compound & space group & case & functional & result & experiment \\
\hline
SiGe & P-3m1 & +1% biaxial strain in the (0001) plane & GGA-PBEsol & volume 21.6 Å³ per atom & - \\
NiCuSn & I4mm & - & revPBE & theoretical band gap 0.00 eV & - \\
HInO$_{2}$ & Pmn2$_{1}$ & - & LDA & theoretical band gap 2.18 eV & optical gap = 3.7 eV (at an unstated temperature, by diffuse reflectance, on a powder) \\
Mn$_{2}$NiCuAs$_{2}$ & P$\bar{4}$m2 & - & r²SCAN & density 6.79 g/cm³; energy above competing phases 59 meV/atom; cohesive energy 3.75 eV/atom; states at Fermi level 0.18 per eV per atom & - \\
Ba$_{2}$LaSbO$_{6}$ & Fm$\bar{3}$m & - & r²SCAN & density 6.44 g/cm³; energy above competing phases 9 meV/atom; cohesive energy 5.61 eV/atom & - \\
B2 CoGa & Pm-3m & - & r²SCAN & net moment 0.00 μB per atom & - \\
AgSn3SbTe5 & R3m & - & r²SCAN & density 6.55 g/cm³; energy above competing phases 17 meV/atom; cohesive energy 2.84 eV/atom & - \\
GeBi2Te4 & R-3m & sheet, 1 layer & LDA & cleavage energy 0.28 J/m² & - \\